Calculated properties

formula	symmetry	system	experimental value	theory	remark	result
triclinic Ni₃ZnB₄O₁₀	P1, triclinic	-	-	r²SCAN+U	-	Néel temperature TN 31 K; mean-field transition temperature TMF 46 K; TCW 22 K; magnon band width 17 meV; largest spin-wave velocity 2.1 km s⁻¹; lowest magnon propagation speed 1.5 km s⁻¹
tetragonal TiTa₃C₄	I4/mmm, tetragonal	-	-	LDA	-	mean density of states in a window of roughly ±0.2 eV centred on EF 0.316 states/eV per atom
triclinic MnCaP₂O₇	P-1, triclinic	at 600 K	-	r²SCAN+U	-	lattice thermal conductivity along the a axis 1.6 W/m-K; b-direction phonon thermal conductivity kph 1.4 W/m-K; c-axis lattice thermal conductivity 1.7 W/m-K
orthorhombic Pt₃Ta₂Se₈	Pbam, orthorhombic	-	-	r²SCAN	-	bulk-to-shear modulus ratio 1.61; longitudinal sound velocity 2.54 km s⁻¹; transverse speed of sound 1.48 km s⁻¹; average elastic wave velocity vm 1.64 km s⁻¹; Debye temperature 171 K; minimum lattice thermal conductivity κ_min 0.37 W/m-K
hexagonal Ni₂Co₃La	P6/mmm, hexagonal	-	-	r²SCAN	-	Im ε_inter at ħω = 0.5 eV 60; Im ε_inter at ħω = 0.75 eV 44; Im ε_inter at ħω = 1 eV 39; Im ε_inter at ħω = 1.25 eV 31; Im ε_inter at ħω = 1.5 eV 30; Im ε_inter at ħω = 2 eV 22
2H-WTe₂	-	-	-	r²SCAN shifted to the HSE06 gap + spin-orbit coupling	-	long-wavelength index of refraction 3.81; optical dielectric constant 14.5; real refractive index (589 nm) 4.21; long-wavelength birefringence 0.790; Δn at 589 nm 0.647; direct-transition absorption onset at α = 1 × 10⁴ cm⁻¹ 1.14 eV
cubic TiBaF₆	Fm-3m, cubic	-	-	r²SCAN+U+rVV10	-	hole effective mass in the lightest direction 14.02 m_0; effective hole mass mh* along the direction of largest mass 14.02 m_0; splitting between the spin-up and spin-down valence band maxima 0.00 eV; energy separation to the next band at the valence band maximum 0.00 eV
orthorhombic Sn₄Cu₄La₃	Immm, orthorhombic	-	-	r²SCAN	-	average interband dielectric loss factor ε″ over the 800–2500 nm band 20
orthorhombic TiLaAs₂	Pnma, orthorhombic	-	-	r²SCAN+rVV10	-	net magnetic moment μ 0.00 μ_B/atom
rhombohedral Al₃VHf₂	R-3m, rhombohedral	-	-	r²SCAN	-	V quadrupolar coupling magnitude 3.36 MHz; highest ν_NQR(V) 0.720 MHz; main component Vzz of the EFG tensor at Al -2.18 ×10²¹ V/m²; EFG asymmetry parameter η at the Al site 0.02; Al quadrupolar coupling magnitude 7.73 MHz; highest ν_NQR(Al) 2.32 MHz
Tl4V2O7	P-3m1	-	-	r²SCAN	-	bulk-to-shear modulus ratio 2.56; longitudinal sound velocity 2.78 km s⁻¹; transverse speed of sound 1.41 km s⁻¹; average elastic wave velocity vm 1.58 km s⁻¹; Debye temperature 179 K; minimum lattice thermal conductivity κ_min 0.45 W/m-K
tetragonal ZnAgPO₄	I-4, tetragonal	-	-	HSE	-	effective mass of electrons 0.45 m_0
AuInF6	P41212	-	-	r²SCAN	-	electron mass m* in the basal (ab) plane 30 m_0; electron m* (∥ c) 37 m_0
FrMnBr3	P63/mmc	-	-	r²SCAN+U+rVV10	-	size of the spin moment per manganese atom with spin-orbit interaction included 4.54 μB
hexagonal Cu₃Co₂La	P6/mmm, hexagonal	double counting: fixed, bands: pbesol, kelvin: 600	-	PBEsol+DMFT at 600 K with a fixed double counting	-	magnetic-ion contribution to the states at the poorer edge of the DMFT gap (0 if there is no gap or a wide band sets it) 0.00 %
monoclinic CdMg₅S₆(111)	C2/m, monoclinic	terminated by Mg₂S₂ over MgCdS₂	-	r²SCAN	-	Δz of surface S (positive away from the slab center) 0.10 Å; Δz of surface Mg (positive away from the slab center) -0.25 Å
a-Si₀.₉₅Al₀.₀₅O₁.₃₄N₀.₄₂	-	-	-	r²SCAN	a learned potential made the glass	static relative permittivity εr 4.975
orthorhombic Al₈RhIr₂(001)	Immm, orthorhombic	11.4 Å film	-	GGA-PBEsol	-	mean density of states in a window of roughly ±0.2 eV centred on EF 0.326 states/eV per atom
sillimanite (Al2SiO5)	Pnma	Ti on Al's site, site 4c at 0.15 0.25 0.36	-	HSE	-	transition level ε(+/0) measured from the VBM 4.03 eV; transition level ε(+/0) measured down from the CBM 3.05 eV
tetragonal Ag₂KSbS₄	I-42m, tetragonal	-	-	r²SCAN	-	ΔHf -0.49 eV/atom
tetragonal AlFe₅Hf₂B₂	P4/mbm, tetragonal	-	-	r²SCAN	-	size of the spin moment per hafnium atom with spin-orbit interaction included 0.22 μB; total spin magnetization with SOC 4.89 μB per formula unit
hexagonal Ta₂SeS₃	P-6m2, hexagonal	-	-	r²SCAN+rVV10	-	density of states at the Fermi level 0.47 per eV per atom
orthorhombic PbIn₄Sr₃	Cmcm, orthorhombic	-	-	HSE06 + spin-orbit coupling	-	intrinsic c-axis conductivity normalised by the relaxation time τ at room temperature 33 ×10¹⁸ per Ω m s; intrinsic c-axis conductivity normalised by the relaxation time τ at 600 K 35 ×10¹⁸ per Ω m s; intrinsic c-axis conductivity normalised by the relaxation time τ at 900 K 39 ×10¹⁸ per Ω m s
orthorhombic RbBiS₄C₄N₄	P2₁2₁2, orthorhombic	-	-	r²SCAN	-	frequency of the highest phonon mode 2107 cm^-1; frequency of the uppermost LO branch as q → 0 2107 cm^-1; average phonon frequency 448 cm^-1; Debye temp. (from avg. phonon frequency) 859 K; widest gap in the phonon density of states 1146 cm^-1; vibrational energy at 0 K 83.3 meV/atom
K2ZrO3	Cmmm	-	K2ZrO3 (Pnma): volume = 18.20 Å³/atom (diffraction)	HSE	-	cell volume per atom 16.1 Å³/atom
Mn2WSe4	P1	at 600 K	-	r²SCAN	-	phonon frequency below which 50% of the heat is carried 29 cm^-1; phonon frequency below which 90% of the heat is carried 56 cm^-1
hexagonal MoNbN₂(11-20)	P6₃/mmc, hexagonal	4.3 Å film	-	LDA	doubtful: it includes the strain energy of another functional's geometry	surface energy per unit area 3.24 J/m²
2H delafossite AlCuO₂	-	Vac_Al defect	-	r²SCAN with HSE06 band edges	further charges may be stable	transition level ε(2-/3-) measured from the VBM 1.32 eV; transition level ε(2-/3-) measured down from the CBM 2.17 eV
Tl3Ac3US8	R-3m	-	-	r²SCAN+rVV10 shifted to the HSE06 gap	-	long-wavelength index of refraction 2.21; optical dielectric constant 4.88; real refractive index (589 nm) 2.29; long-wavelength birefringence 0.055; Δn at 589 nm 0.073; direct-transition absorption onset at α = 1 × 10⁴ cm⁻¹ 2.68 eV
orthorhombic ThCuKS₃	Cmcm, orthorhombic	-	-	r²SCAN	-	ΔHf -1.69 eV/atom
PbMgSeTe	R3m	-	-	PET-MAD-S 1.6 (machine-learned potential)	-	lowest zone-centre optic mode frequency (negative when imaginary) 58.63 cm^-1
tetragonal PtPdCo₂Si₂	P4mm, tetragonal	-	-	r²SCAN	-	rigidity modulus 62.3 GPa; Young's modulus 170 GPa; Poisson's ratio σ 0.37; ρ_calc 10.5 g/cc; incompressibility K 211 GPa